orthorhombic Ni₃B (Pnma)
functional: r²SCAN
average QTAIM charge of Ni: 0.08 e
average QTAIM charge of B: -0.23 e

BaSiB2Se6 (P1)
functional: r²SCAN
largest electro-optic tensor element r_ij: 3.31 pm/V
(n³r)_max: 51.4 pm/V
maximum electro-optic figure of merit n³r/ε (ε along the field): 4.84 pm/V

trigonal CsGaZrBr₆ (P3̄1c)
functional: r2SCAN+rVV10 shifted to the HSE06 gap
n_o(589 nm): 2.23
index of refraction for c-polarized light (589 nm): 1.91

monoclinic RbUF₅ (P2₁/c)
functional: r2SCAN+U
average volume per atom: 16 Å^3/atom
measured: volume 16.43 Å³/atom (295 K, diffraction)

tetragonal BaAgGa₂Al (I4̄m2)
functional: r²SCAN
formation energy per atom: -0.4 eV/atom

tetragonal TiSnO₄ (I4₁md), electron transport
functional: HSE06+SOC
Seebeck coefficient (1e+18 cm⁻³ doping, 300 K): -503 μV/K
Seebeck coefficient (1e+19 cm⁻³ doping, 300 K): -308 μV/K
Seebeck coefficient (1e+20 cm⁻³ doping, 300 K): -132 μV/K
Seebeck coefficient (1e+21 cm⁻³ doping, 300 K): -37 μV/K

monoclinic Ca₈Cr₃N₈ (C2/m)
functional: r²SCAN
DOS spin polarization at E_F: -99 %

monoclinic SrS₃O₉ (P2₁)
functional: r²SCAN
NLO coefficient d_powder: 1.37 pm/V
largest nonlinear optical coefficient d with fundamental and second harmonic polarised in the same direction: 2.25 pm/V
Miller coefficient: 0.415 pm/V